Calculated properties

NbMoCo10 (space group R-3) by PBEsol → average volume per atom 11.1 Å3/atom
Mn3Au5 (space group Cmmm), at 6 GPa by HSE06 → net magnetization 1.71 μB/atom
tetragonal V4CrMn5 (space group P4/mmm, tetragonal) by r2SCAN (remark: metallic, and in good metals electrons carry most of the heat) → Pugh's ratio B/G 1.18, longitudinal speed of sound 5.48 km s⁻¹, vt 3.46 km s⁻¹, average acoustic velocity 3.81 km s⁻¹, Debye temperature (ΘD) 476 K, minimum phonon thermal conductivity 1.2 W/(m K)
orthorhombic magnesium chromite (space group Cmcm, orthorhombic) by B3LYP → bulk elastic modulus 192 GPa; vs observed: bulk modulus 185.4 GPa (with its pressure derivative fixed at 4, by x-ray diffraction under pressure)
monoclinic Au5Si (space group Cm, monoclinic) by r2SCAN → shortest Au–Si distance 2.49 Å, shortest Au–Au distance 2.88 Å
rhombohedral Sr6ScAl(BO3)6 (space group R-3, rhombohedral) by r2SCAN → one-dimensional rms displacement of Sr atoms at 298 K 0.080 Å, one-dimensional rms displacement of Sc atoms at 298 K 0.068 Å, one-dimensional rms displacement of Al atoms at 298 K 0.066 Å, one-dimensional rms displacement of B atoms at 298 K 0.073 Å, one-dimensional rms displacement of O atoms at 298 K 0.084 Å
tetragonal CuAg12In3 (space group P4/mmm, tetragonal) by r2SCAN → density of states at the Fermi level 0.26 per eV per atom
MnI2 (space group P-3m1) by revPBE+D3 (remark: D3 may have made this false) → average volume per atom 31.2 Å3/atom
rhombohedral PtAg3 (space group R-3m, rhombohedral) by HSE06 (remark: doubtful: it includes the strain energy of another functional's geometry) → formation energy per atom -0.04 eV per atom
Sr2(CN2)Cl2 (space group C2/m) by r2SCAN shifted to the HSE06 gap → index of refraction along b at a wavelength of 589 nm 1.68, refractive index (589 nm, 26° from c) 1.69, index of refraction at 18° to the a-axis for a wavelength of 589 nm 1.95
K2CuP (space group Cmcm) by HSE06 → lattice thermal conductivity along the a axis at 300 K from the Boltzmann transport equation with HSE06 1.57 W/(m K), HSE06 phonon thermal conductivity in the b direction at 300 K from Boltzmann transport theory 1.43 W/(m K), BTE-predicted c-direction phonon thermal conductivity κph at 300 K in HSE06 1.99 W/(m K), phonon mean free path at 50% cumulative lattice thermal conductivity at 300 K (BTE, HSE06) 8.2 nm, average isotopically pure lattice thermal conductivity at 300 K (BTE, HSE06) 1.67 W/(m K), Γ_4ph/Γ_total of heat-carrying modes (300 K, BTE, HSE06) 14.3 %
hexagonal Na6CoSe4 (space group P6_3mc, hexagonal) by r2SCAN → hole effective mass in the ab plane 31 m₀, m*h,∥c 7.2 m₀
Pd8Au2Al (space group C2/m) by r2SCAN → ρ_calc 12.62 g cm⁻³, energy above the lowest-energy combination of other phases 6 meV atom⁻¹, cohesive energy 4.22 eV per atom, density of states at the Fermi energy 0.85 per eV per atom
cubic ordered GaSb0.25As0.75 (space group P-43m, cubic), As(i) diffusion, path: the easiest by r2SCAN+rVV10 on a learned potential's paths → activation energy for migration 0.62 eV
CaCu4P3 (space group P4/mmm), (113) surface by r2SCAN → work function Φ 4.09 eV
monoclinic Ca2Pd3Si2 (space group C2/m, monoclinic) by r2SCAN (remark: metallic, and in good metals electrons carry most of the heat) → Pugh's ratio B/G 1.99, longitudinal speed of sound 4.67 km s⁻¹, vt 2.56 km s⁻¹, average acoustic velocity 2.86 km s⁻¹, Debye temperature (ΘD) 318 K, minimum phonon thermal conductivity 0.76 W/(m K)
rhombohedral CsSmS2 (space group R-3m, rhombohedral), p-type transport by HSE06 → Seebeck coefficient at 900 K and a carrier concentration of 1e+18 cm⁻³ 768 uV/K, Seebeck coefficient at 900 K and a carrier concentration of 1e+19 cm⁻³ 570 uV/K, Seebeck coefficient at 900 K and a carrier concentration of 1e+20 cm⁻³ 374 uV/K, Seebeck coefficient at 900 K and a carrier concentration of 1e+21 cm⁻³ 196 uV/K
AlGeTe3 (space group P-31m) by an optimally tuned hybrid (PBE-based) → tuned short-range Fock exchange fraction α 28.8 %, Wannier function spread (tuning orbital) 3.18 Å²
stack of two SbSe2 monolayers by r2SCAN+rVV10 (remark: this method failed a lab check: work of separation) → ideal work of separation 0.315 J/m²
rhombohedral BAl3AsSb3 (space group R3m, rhombohedral) by optB88-vdW (remark: doubtful: it includes the strain energy of another functional's geometry) → formation energy per atom -0.04 eV per atom
orthorhombic CsBeMnSe3 (space group Cmcm, orthorhombic) by r2SCAN+rVV10 → net magnetization 0.31 T, spin polarization of the density of states at the Fermi level 100 %
tetragonal CsBa2Cr2F11 (space group I4/mmm, tetragonal), (001) surface, a half-occupied layer of CsF termination above Cr by r2SCAN+U → on-site magnetic moment μ of the outermost Cr atoms 2.33 μB
hexagonal Ca6NiN5 (space group P6_3/mcm, hexagonal) by r2SCAN and HSE06 → ωLO,max 695 1/cm
Ba4Ir3NbO12 (space group R-3m) by r2SCAN → formation energy per atom -2.25 eV per atom
tetragonal La2RhIr3Ga4 (space group P-4m2, tetragonal) by r2SCAN → density of states at the Fermi level 0.41 per eV per atom
monoclinic La6GeS5 (space group C2/m, monoclinic) by HSE06 → theoretical E_gap 0.00 eV
MnAl2Se2S2 (space group C2) by r2SCAN → average second-order on-site IFC of Mn atoms 103 N/m, average second-order on-site IFC of Al atoms 189 N/m, average second-order on-site IFC of Se atoms 137 N/m, average second-order on-site IFC of S atoms 147 N/m
monoclinic C11H10CrO3 (space group P2_1/m, monoclinic) by r2SCAN+rVV10 → mean Cr Bader volume 8.8 Å^3, mean H Bader volume 6.5 Å^3, mean C Bader volume 10.2 Å^3, mean O Bader volume 20.2 Å^3
cubic La6Zn23Ge (space group Fm-3m, cubic) by r2SCAN → real part ε1 of the complex permittivity for 633 nm light -5.3, imaginary relative permittivity (2nk) at 633 nm 30
CdSn0.25Si0.75As2 (space group I-42d, tetragonal), random solid solution by r2SCAN+rVV10 → formation energy per atom -0.18 eV per atom
Pm-3m ThTe(110) on P4mm BaTiO3(100) by r2SCAN+rVV10 (remark: this method failed a lab check: work of separation) → work of separation W_sep 2.36 J/m²
Cr3Si-type Mo3Pt by PBEsol + spin-orbit coupling → superconducting pairing gap 1.5 meV, relative width of the superconducting gap distribution 58 %, London length λL 61 nm, coherence length 24 nm, electronic heat capacity coefficient renormalised by electron-phonon coupling 19 mJ/(K² mol of formula units), density of states at the Fermi level for both spins 1.01 per eV per atom